Q: What does optB86b-vdW give for orthorhombic Li4NiN2 [Immm, No. 71] (remark: not the ground state)?
A: The density of states within about 0.2 eV of the Fermi level is 0.189 states/eV per atom, the spin polarisation near the Fermi level is 2.13 % and the largest spin moment on one atom is 0.991 μB.

Task: estimate the r2SCAN result for hexagonal Ta4GeB2As [P-6m2, No. 187].
Answer: reflectance (450 nm) 44 %, reflectance (550 nm) 48 %, reflectance (633 nm) 52 % and reflectance (650 nm) 53 %

Task: estimate the r2SCAN+rVV10 result for AlTaO4(010) [Pbcn] covered by In(110) [I4/mmm] (remark: this method failed a lab check: work of separation).
Answer: work of separation 0.564 J/m²

Task: estimate the r2SCAN+rVV10 result for monoclinic Cs3Pb2NpS6 [C2/m, No. 12].
Answer: nearest neighbours (Np–S) 2.64 Å, nearest neighbours (Pb–S) 2.96 Å and nearest neighbours (Cs–S) 3.41 Å

Q: What does r2SCAN+rVV10 give for trigonal C6H6Br2 [P3_221, No. 154]?
A: The hole mass (in the ab plane) is 24 m_e and the hole mass (along c) is 3.1 m_e.

Q: What does B3LYP give for triclinic K2Mn(SO4)2·2H2O [P-1, No. 2]?
A: The spin moment of Mn is 4.30 μB.

Task: estimate the r2SCAN result for tetragonal NbMnNi6 [P4/mmm, No. 123].
Answer: quadrupole coupling size (Mn) 1.40 MHz and highest NQR line (Mn) 0.420 MHz

Q: What does r2SCAN give for tetragonal ScRu2Si2 [I4/mmm, No. 139]?
A: The volume is 15.7 Å³ per atom.

Task: estimate the r2SCAN+rVV10 and r2SCAN result for hexagonal BaAgSb [P-6m2, No. 187] (remark: signs depend on the cell's orientation).
Answer: piezoelectric stress coefficient (e22) 0.01 C/m²

Q: What does r2SCAN+rVV10 give for rhombohedral TlLaS2 [R-3m, No. 166]?
A: The energy above hull is 8 meV/atom, the cohesive energy is 4.92 eV/atom, the density is 5.86 g/cm³ and the formation energy with spin-orbit coupling is -1.698 eV/atom.

Q: What does PET-OMat-S+D3(BJ) (machine-learned potential) give for Pb3Hg3SeTe5 [Pmm2]?
A: The lowest optical phonon at the zone centre (negative if imaginary) is -38.06 cm⁻¹.

Task: estimate the evGW@r2SCAN result for ScAuTe2 [R-3m].
Answer: calculated smallest direct gap 2.325 eV

Q: What does r2SCAN give for orthorhombic K2AuSb [Cmcm, No. 63]?
A: The lattice constant a is 10.50 Å, the lattice constant b is 7.856 Å and the lattice constant c is 6.577 Å.
Experiment gives K2AuSb (Cmcm) a = 10.45 Å (single crystal, single-crystal X-ray diffraction, on the paper's own axes).

Task: estimate the r2SCAN result for orthorhombic ScNbIr2Bi2 [Pmn2_1, No. 31].
Answer: energy of formation -0.59 eV per atom

Q: What does r2SCAN give for tetragonal Ni9Zn2Ga [P4/mmm, No. 123]?
A: The electrons per atom (filled shells, Ni 3d) is 8.9, the band centre from the Fermi level (filled shells, Ni 3d) is -1.90 eV, the electrons per atom (filled shells, Zn 3d) is 10, the band centre from the Fermi level (filled shells, Zn 3d) is -7.25 eV, the electrons per atom (filled shells, Ga 4s) is 1.3 and the band centre from the Fermi level (filled shells, Ga 4s) is -7.56 eV.

Task: estimate the r2SCAN result for monoclinic Sn2HfSiO8 [C2/m, No. 12].
Answer: energy of formation -2.50 eV per atom

Task: estimate the r2SCAN result for rhombohedral VCrC2 [R-3m, No. 166].
Answer: quadrupole coupling size (Cr) 6.85 MHz, highest NQR line (Cr) 3.71 MHz, field gradient Vzz (C) 0.12 ×10²¹ V/m² and field gradient's asymmetry (C) 0.29

Task: estimate the r2SCAN+D4 result for orthorhombic RbO2Cl [Cmcm, No. 63].
Answer: calculated band gap 2.85 eV

Q: What does r2SCAN+rVV10 give for RuCoNiAl3 [P4mm] (+1% biaxial strain in the (001) plane)?
A: The density of states within about 0.2 eV of the Fermi level is 0.358 states/eV per atom, the energy relative to the unstrained cell is 2.674 meV/atom and the mean in-plane stress, positive in tension is 3.539 GPa.

Q: What does r2SCAN give for monoclinic Rb5LaMo4O16 [P2/m, No. 10]?
A: The energy above hull is 0.0 meV/atom, the cohesive energy is 5.35 eV/atom and the density is 4.21 g/cm³.

Q: What does HSE06 give for V_As–V_Ga in CuAu-type In0.5Ga0.5As (an ordered alloy)?
A: The metastable transition level above valence band (0/-1) is 0.54 eV, the metastable transition level below conduction band (0/-1) is 0.09 eV, the metastable transition level above valence band (-1/-2) is 0.36 eV and the metastable transition level below conduction band (-1/-2) is 0.26 eV.

Task: estimate the HSEsol result for Cu2HgSnTe3Se [Cm].
Answer: calculated band gap 0.35 eV

Task: estimate the r2SCAN+U result for MgCoF5 [C2/c] (remark: without LO-TO splitting).
Answer: top optical phonon 637 cm⁻¹

Q: What does HSE06, as a correction to r2SCAN give for orthorhombic CaY2O4(010) surface [Pnma, No. 62] (against: GaN)?
A: The surface ionisation energy by HSE06 is 5.19 eV and the surface electron affinity by HSE06 is -0.12 eV.